DFT results

compound  space group  case  theory  remark  result  measured
hexagonal Ir3YB2  P6/mmm, no. 191  -  r²SCAN  -  density 14.23 g/cm³; cohesive energy 7.07 eV/atom; states at Fermi level 0.30 per eV per atom  -
tetragonal Tl2Se2Br  I4/mmm, no. 139  -  r²SCAN+rVV10  -  least plasma energy over polarisations 0.06 eV; share of sunlight that a flat surface absorbs 40 %; plasmonic quality −ε1/ε2 at 633 nm 1.82; reflectance at 633 nm 69 %; contrast of the reflectance between polarisations at 633 nm 64 points  -
hexagonal iron trialuminide  P63/mmc, no. 194  -  GGA-PBEsol  -  density 4.08 g/cm³; states at Fermi level 0.40 per eV per atom  FeAl3 (C2/m): density 3.89 g/cm³
rhombohedral Al4C3  R-3m  at 20 GPa  GGA-PBEsol  without LO-TO splitting  highest zone-center phonon 960 cm-1  Al4C3 (R-3m) at ambient pressure: highest zone-centre phonon 864.4 cm⁻¹ (powder, Raman)
VTe2  -  sheet  vdW-DF  doubtful  density of states within about 0.2 eV of the Fermi level 0.799 states/eV per atom; spin polarisation near the Fermi level 78.93 %  -
ErCl3  C2/m  -  HSE  4f levels left out  calculated least direct gap 6.10 eV  -
HfZrSiI2  P3m1  -  r²SCAN+rVV10  -  least plasma energy over polarisations 0.56 eV; share of sunlight that a flat surface absorbs 60 %; plasmonic quality −ε1/ε2 at 633 nm 0.00; reflectance at 633 nm 23 %  -
tetragonal Cu2PdNi  P4/mmm, no. 123  -  r²SCAN  -  volume 12.2 Å³/atom  -
MoSeTe  R3m  -  HSE06@PBE  -  calculated smallest direct gap 1.808 eV  -
tetragonal chromium(II) oxide  P42/mmc, no. 131  -  HSE  -  calculated band gap 2.81 eV  -
tetragonal Al2InBN4  P-42m, no. 111  +2% uniaxial strain along [001], other dimensions held  PET-MAD-S 1.6 (machine-learned potential)  -  energy relative to the unstrained cell 4.051 meV/atom; uniaxial stress, positive in tension 6.322 GPa  -
polar orthorhombic zirconium dioxide  -  -  r²SCAN+rVV10  -  volume 11.3 Å³/atom  volume 11.28 Å³/atom (diffraction)